Simulation summary

- Cs3Pu2Se6Y [#12]: DFT-HSE06 computed band gap 2.4 eV
- AgAmCsTe3 [#63]: r2SCAN+rVV10 sizes of spin moments (with spin-orbit coupling, Am) 5.83 μB, sizes of spin moments (with spin-orbit coupling, Te) 0.17 μB
- Ni3O8RuSr [#166]: PBEsol+DMFT largest lasting moment of a d shell in the paramagnet 2.112 μB, largest instantaneous moment of a d shell 2.528 μB
- BiCmO3 [C2/m]: DFT-r2SCAN electron mass (along b) 0.43 m_e, electron mass (at 11° from [10−1]) 0.46 m_e, electron mass (at 30° from [101]) 0.72 m_e
- IrNiRhZr [#47]: SevenNet-l3i5 (machine-learned potential) lowest optical phonon at the zone centre (negative if imaginary) 112.7 cm⁻¹
- Al2Au7Sn2 [#2]: DFT-r2SCAN shear modulus 19.2 GPa, Young's modulus 53.8 GPa, Poisson ratio 0.40, density 12.9 g/cm³, hydrostatic bulk modulus 83.5 GPa, universal anisotropy index 1.2
- KCu2CrCl8 [P-1]: r2SCAN+U+rVV10 field gradient Vzz (K) -1.40 ×10²¹ V/m², field gradient's asymmetry (K) 0.96, quadrupole coupling size (K) 2.05 MHz, highest NQR line (K) 1.17 MHz, field gradient Vzz (Cu) -15.8 ×10²¹ V/m², field gradient's asymmetry (Cu) 0.02
- AuRhSe2 [#166]: DFT-r2SCAN volume 22 Å³/atom
- Ca2O6SbTl3 [#12]: DFT-r2SCAN computed least direct gap 1.82 eV, computed band gap with spin-orbit coupling 1.24 eV
- AsBi2Ca6P [#14]: r2SCAN+rVV10 (remark: without LO-TO splitting) highest zone-center phonon frequency 306 cm-1
- MnOPSi [#26]: r2SCAN shifted to the HSE06 gap computed onset above band gap 0.68 eV, onset of direct absorption at 10 per μm 1.28 eV, direct absorption at 589 nm 16 per μm, efficiency of an ideal solar cell 0.5 μm thick by direct absorption 7.7 %
- Ra2CuCl6 [P21/c]: r2SCAN+U+rVV10 mean Bader basin volume (Ra) 29.7 Å³, mean Bader basin volume (Cu) 11.0 Å³, mean Bader basin volume (Cl) 31.2 Å³
- CrAsO4 [Cmcm]: r2SCAN+U hole mass (along b) 3.5 m_e, hole mass (along a) 7.0 m_e
- Ag2BeSe4Si [#82], Se-on-Si antisite defect: r2SCAN with HSE06 band edges (remark: further charges may be stable) transition level above valence band (0/-1) 1.50 eV, transition level below conduction band (0/-1) 0.94 eV, transition level above valence band (-1/-2) 1.66 eV, transition level below conduction band (-1/-2) 0.78 eV
- NbO4Y [#13]: DSH computed band gap 5.9 eV; vs observed: NbO4Y (monoclinic fergusonite, C2/c): band gap 4.55 eV (powder, UV-vis diffuse reflectance)
- LiO2 [Immm]: DFT-r2SCAN quadrupole coupling size (O) 13.8 MHz, highest NQR line (O) 3.73 MHz
- La4Rh3 [#220], In at infinite dilution: DFT-r2SCAN (remark: it replaces Rh) heat of solution at saturation 0.73 eV, change of volume 15.7 Å³ per solute atom
- LaNbRu2 [#123]: DFT-r2SCAN nearest neighbours (Nb–Ru) 2.69 Å, nearest neighbours (La–Ru) 3.16 Å
- GaLa3MnSe7 [#173], evaluated at temperature T = 300 K: r2SCAN+rVV10 frequency below which heat is carried (50%) 29 cm-1, frequency below which heat is carried (90%) 77 cm-1
- MoO3-II [#11], F on the O site, site multiplicity 2, Wyckoff letter e, coordinates 0.6 0.25 0.18: r2SCAN+rVV10 with HSE06 band edges (remark: further charges may be stable) emission width at 300 K (hole capture at charge 0) 0.53 eV
- Pd6Se [#62]: r2SCAN+rVV10 ratio of the second-greatest to the greatest of the three principal plasma energies 0.99, share of sunlight that a flat surface absorbs 39 %, transmittance of daylight through a film 10 nm thick 22 %, plasmonic quality −ε1/ε2 at 633 nm 0.12, reflectance at 633 nm 58 %, contrast of the reflectance between polarisations at 633 nm 3 points
- Ba0.5Sr0.5Hf0.25Sn0.75O3/SrSn0.75Ti0.25O3 on SrSn0.75Ti0.25O3(001): a dielectric-dependent hybrid with spin–orbit coupling (remark: this method failed a lab check: barrier for electrons) electron barrier from the first layer into the second 0.168 eV
- RhAu2Zn5 [I4/mmm]: DFT-r2SCAN states at the Fermi level per eV per atom of its element (Rh 4d) 0.44, states at the Fermi level per eV per atom of its element (Au 5d) 0.062, states at the Fermi level per eV per atom of its element (Zn 3d) 0.005
- MgWF6 [R-3]: r2SCAN+U (remark: without LO-TO splitting) highest zone-center phonon frequency 656 cm-1